Computed values

| Formula | Symmetry | System | Method | Cell volume per atom [Å3/atom] | lab value |
|---|---|---|---|---|---|
| C₆H₁₃N₃O₂S | P1̄, triclinic | - | r2SCAN+rVV10 | 9 | volume = 9.25 Å³/atom (173 K, diffraction) |
| MoO(SO4) | P21/m | - | r2SCAN+U | 13 | - |
| AuC₂Li | P6̄m2, hexagonal | - | r²SCAN | 16 | - |
| EuPd₄Sn₄Sr | P4mm, tetragonal | - | SevenNet-l3i5 (machine-learned potential) | 24 | - |
| Ag₂BeSe₄Sn | I4̄, tetragonal | - | r2SCAN+rVV10 | 24 | - |
| Mo₃Ni₂O₈ | P6₃mc, hexagonal | - | AM05 | 11 | - |
| Mn₁₁NP₂₃W | P1, triclinic | - | r²SCAN | 14 | - |
| Bi₂ZnZr₆ | P6̄2m, hexagonal | - | GGA-PBEsol | 22 | - |
| Ba₂CeO₆Po | R3̄, rhombohedral | - | r²SCAN | 17 | - |
| Ag₆Au₂Bi | Immm, orthorhombic | at 6 GPa | HSE | 18 | - |
| Sc2Zn3In3 | Pmmm | - | r²SCAN | 19 | - |
| Si2S3 | R-3 | - | r2SCAN+rVV10 | 23 | - |
| Au₂GaZn | C2/c, monoclinic | - | r²SCAN | 18 | - |
| BrClH₄Hg₂N₂ | Pmm2, orthorhombic | -1.2% biaxial strain in the (001) plane | PET-OMAD-S (machine-learned potential) | 15 | - |
| Mn3WFe2B4 | Amm2 | - | GGA-PBEsol | 9 | - |
| RhPt3Ge4 | Pm | - | r²SCAN | 16 | - |
| Ag₂CuO₄P | P1, triclinic | -1.6% uniaxial strain along [001] | BEEF-vdW | 14 | - |
| MgCuBi | P63mc | - | r²SCAN | 21 | - |
| Ru₂SbTe₃ | Pm, monoclinic | - | r²SCAN | 23 | - |
| NiPt₂Ta | I4/mmm, tetragonal | - | HSE | 14 | - |
| ZrCu2Zn | Fm-3m | - | r²SCAN | 15 | volume = 14.75 Å³/atom (diffraction) |
| Cr₄Ru | I4/m, tetragonal | - | r²SCAN | 13 | - |
| Al₄AuFe₃ | P4/mmm, tetragonal | - | r²SCAN | 13 | - |
| Bi₄Hf₅ | I4/m, tetragonal | - | r²SCAN | 26 | - |
| Mg₂O₄SnZn | P2/m, monoclinic | at 8 GPa | MACE-MPA-0 (machine-learned potential) | 11 | - |
| Ba2CuO2F2 | I4/mmm | - | r²SCAN | 16 | - |
| Al₃Re₄ | I4/mmm, tetragonal | - | r²SCAN | 14 | - |
| SnSi7 | Cm | +0.8% biaxial strain in the (001) plane | r²SCAN | 22 | - |
| Ba3YHf2O9 | P-3m1 | - | r²SCAN | 15 | - |
| AlCuSr₂ | R3m, rhombohedral | - | r2SCAN+rVV10 | 34 | - |
| AlGaSnI6 | R3 | +0.5% uniaxial strain along [1-100] | HSE06+D3(BJ) | 38 | - |
| Ag₂InSnTe₄ | I4̄2m, tetragonal | - | r2SCAN+rVV10 | 34 | - |